| formula | space group | system | theory | remark | volume [Å³/atom] | measured |
|---|---|---|---|---|---|---|
| trigonal Ga3ScN3As | P3m1, #156 | - | PBEsol | - | 14.5 | - |
| monoclinic NiSbSe4 | P2/m, #10 | - | r2SCAN+rVV10 | - | 22.9 | - |
| monoclinic SnYRbTe3 | P21/m, #11 | - | r2SCAN+rVV10 | - | 38.1 | - |
| K4PbPu3O12 | R-3 | - | r2SCAN+U | - | 16.0 | - |
| rock salt zinc monoselenide | - | - | r2SCAN | - | 18.8 | ZnSe (F-43m): volume = 22.76 Å³/atom (diffraction) |
| Yb6Cu23 | Fm-3m | - | r2SCAN | - | 14.9 | - |
| trigonal NpRhSrO6 | P-31c, #163 | - | r2SCAN | - | 14.7 | - |
| Ga2Al4P5As | P3m1 | - | r2SCAN | - | 20.8 | - |
| Ga4AlBN6 | R3 | at 2 GPa | HSE06 | - | 10.0 | - |
| monoclinic AuPdGd2Se5 | P21/c, #14 | - | r2SCAN+rVV10 | - | 21.8 | - |
| KTl2SeF | P21/m | - | r2SCAN+rVV10 | - | 27.5 | - |
| Ca3OTe2 | P-3m1 | - | PBEsol | - | 24.4 | - |
| SrPuNi2P2 | P-3m1 | - | r2SCAN | - | 18.5 | - |
| orthorhombic AuBa2 | Amm2, #38 | - | MS-B86bl | - | 45.4 | - |
| tetragonal PbSn2Si | I-42d, #122 | - | PBEsol | - | 31.9 | - |
| cubic PbBa3O5 | P-43m, #215 | - | MACE-MPA-0 (machine-learned potential) | - | 22.0 | - |
| 2H-tungsten(IV) selenide | - | +1% uniaxial strain along [11-20] | r2SCAN+D3(BJ) | - | 20.7 | unstrained WSe2 (P63/mmc): volume = 20.26 Å³/atom (diffraction) |
| monoclinic barium tellurite (BaTeO3) | P21/m, #11 | - | r2SCAN | - | 18.8 | volume = 18.76 Å³/atom (diffraction) |
| monoclinic AuO | P21/c, #14 | - | TM | - | 14.3 | - |
| monoclinic Cu4Pt3Pd3 | P2/m, #10 | 1 + 1 superlattice | HSE06 | - | 13.9 | - |
| orthorhombic ordered LaHg3Si0.5Ge0.5 | Amm2, #38 | - | r2SCAN | - | 24.1 | - |
| orthorhombic C13H12S2 | P21212, #18 | - | r2SCAN+rVV10 | - | 9.9 | - |
| monoclinic ZnCuRuLa2 | P21/m, #11 | - | r2SCAN | - | 22.7 | - |
| In2Ga5N4As3 | Cm | - | OFR2 | - | 16.6 | - |
| Ni21Sb2P6 | Fm-3m | - | r2SCAN | - | 11.5 | - |
| rhombohedral AuSrS2 | R-3m, #166 | - | LDA | doubtful: the cell's symmetry or starting geometry may have kept it from a lower structure | 31.2 | - |
| monoclinic RbN2H6F | C2/c, #15 | - | r2SCAN | - | 9.9 | - |
| witherite (barium carbonate) | Pnma, #62 | - | SCAN | - | 15.1 | volume = 15.23 Å³/atom (diffraction) |
| rhombohedral lithium metaniobate | R3c, #161 | at 3 GPa | PBEsol | - | 10.3 | LiNbO3 (R3c) at ambient pressure: volume = 10.62 Å³/atom (diffraction) |
| monoclinic Mn2F7 | C2/m, #12 | - | r2SCAN+U | - | 13.3 | - |
| CsCl-type neptunium monoarsenide | Pm-3m, #221 | - | rVV10 | - | 22.4 | NpAs (Fm-3m): volume = 24.67 Å³/atom (diffraction) |
| monoclinic YTlRb2Cl6 | P21/c, #14 | - | r2SCAN+rVV10 | - | 32.3 | - |